crystal	symmetry	case	measured	method	result
CoSi2Bi	P-3, trigonal	-	-	r2SCAN+rVV10	volume per atom 18.6 Å³/atom
rock-salt CsH	Fm-3m	-	volume = 32.40 Å³/atom (diffraction)	r2SCAN+rVV10	volume per atom 31.1 Å³/atom
In8PtY2	P4/mmm, tetragonal	-	-	r²SCAN	plasma frequency ωp 4.80 eV; root mean square (RMS) electron velocity on the Fermi surface 7.61 ×10⁵ m/s; ρλ 17.3 ×10⁻¹⁶ Ω m²; minimum plasma energy ħω_p 3.48 eV; maximum plasma frequency 5.34 eV; ρλ product along the best axis 14.3 ×10⁻¹⁶ Ω m²
ordered InTe0.5Se0.5	P-6m2, hexagonal	-	-	r2SCAN+rVV10 shifted to the HSE06 gap	no(589 nm) 3.17; refractive index along the c axis at 589 nm 3.19
L12 Al3Lu(100) surface	-	top layer LuAl, then 2 Al	-	r²SCAN	E_vac − EF 3.45 eV
NASICON-type RbZr2P3O12	-	-	-	r²SCAN	per-axis rms displacement of Rb atoms from equilibrium at 0 K 0.061 Å; per-axis rms displacement of Zr atoms from equilibrium at 0 K 0.033 Å; per-axis rms displacement of P atoms from equilibrium at 0 K 0.040 Å; per-axis rms displacement of O atoms from equilibrium at 0 K 0.063 Å
SnAg3F7	Cm, monoclinic	-	-	r²SCAN	energy separation between the two highest valence bands 0.00 eV
Nb3B2	P4/mbm, tetragonal	-	density = 7.95 g/cm³ (tetragonal, theoretical density from lattice)	r²SCAN	shear modulus 176 GPa; E 426 GPa; lateral contraction ratio ν 0.21; theoretical density 7.86 g/cm³; bulk modulus −V(∂P/∂V) 245 GPa; universal anisotropy factor AU 0.05